Computed values

Formula  Space group  Case  experiment  Theory  Remark  Highest-frequency Γ mode without LO–TO splitting [cm^-1]
NaICl2  C2/c  +2% biaxial strain in the (001) plane, other dimensions held  -  MACE-MPA-0 (machine-learned potential)  without LO-TO splitting  268
BeCdHgS3  P3m1, trigonal  -  -  MACE-MPA-0 (machine-learned potential)  without LO-TO splitting  565
zinc metagermanate  Amm2, orthorhombic  +1.6% uniaxial strain along [010]  -  r2SCAN+D3(BJ)-ATM  without LO-TO splitting  834
InAl3Sb2P2  P3m1, trigonal  +0.5% uniaxial strain along [1-100]  -  DFT (PBEsol)  without LO-TO splitting  428
β-Y2Si2O7  C2/m  -1% biaxial strain in the (001) plane  -  r2SCAN meta-GGA  without LO-TO splitting  1098
chalcopyrite AISe  I-42d, tetragonal  -  highest zone-centre phonon 219 cm⁻¹ (single crystal, polarised far-infrared reflectivity at room temperature)  HSE06 hybrid DFT  without LO-TO splitting  209
HgSiN2  I-42d, tetragonal  -  -  DFT (PBEsol)  without LO-TO splitting  907
Cu4Si  I-42m  -  -  r2SCAN meta-GGA  without LO-TO splitting  445
Mg2LaAu4Zn  R-3m  -  -  DFT (PBEsol)  without LO-TO splitting  265
Sn3Si11  I-4m2, tetragonal  -  -  DFT (PBEsol)  without LO-TO splitting  470
CaPbCl4  P4/mmm, tetragonal  -  -  r2SCAN meta-GGA  without LO-TO splitting  221
HfCr2In  P4/mmm  -  -  DFT (PBEsol)  not the ground state; without LO-TO splitting  256
ferruccite (sodium borofluoride)  Cmcm, orthorhombic  -  -  DFT (PBEsol)  without LO-TO splitting  1085
Na3NbO8  I-42m  -  -  DFT (PBEsol)  without LO-TO splitting  904
Pb7Sn3  C2/m, monoclinic  -  -  PET-OMat-S (machine-learned potential)  without LO-TO splitting  76
CaRuNiGa2  I-4m2, tetragonal  -  -  MACE-MPA-0 (machine-learned potential)  without LO-TO splitting  231
PbFCl-type NdSeF  -  -  -  r2SCAN meta-GGA  without LO-TO splitting  308
NaLi3Sr2S4  Cm, monoclinic  -  -  r2SCAN meta-GGA  without LO-TO splitting  385
barium gallate  P63, hexagonal  -  -  r2SCAN meta-GGA  without LO-TO splitting  802
La2YO3  P-3m1, trigonal  -2.4% biaxial strain in the (0001) plane  -  HSE06 hybrid DFT  without LO-TO splitting  407
Cu3MnSe4  P-43m, cubic  -  -  r2SCAN meta-GGA  without LO-TO splitting  282
KCoO2  P4/nmm, tetragonal  -  -  r2SCAN+U  without LO-TO splitting  779
CaLaCoCu  Amm2, orthorhombic  -  -  MACE-MPA-0 (machine-learned potential)  without LO-TO splitting  179
Pa2N3Cl  C2/m, monoclinic  -  -  r2SCAN+rVV10  without LO-TO splitting  686
In2Ga3As2Sb3  R3m, rhombohedral  -  -  SevenNet-0 (machine-learned potential)  without LO-TO splitting  197
AgCd2AlTe4  I-42m, tetragonal  +1.5% biaxial strain in the (001) plane  -  HSE06 hybrid DFT  without LO-TO splitting  302
KCoTe2  R3m  -  -  PET-OMat-S (machine-learned potential)  without LO-TO splitting  218
LiNi2Si  Fm-3m, cubic  -  -  r2SCAN meta-GGA  without LO-TO splitting  516
Li7O2Cl3  I4/mmm, tetragonal  at 3 GPa  -  r2SCAN meta-GGA  without LO-TO splitting  643
Pb3Sn2SeTe4  R-3m, rhombohedral  -  -  r2SCAN meta-GGA  without LO-TO splitting  136
CaAgI5Br  P1, triclinic  -  -  PET-OMAD-S (machine-learned potential)  without LO-TO splitting  188
Na2CeS3  C2/m, monoclinic  -  -  r2SCAN meta-GGA  without LO-TO splitting  292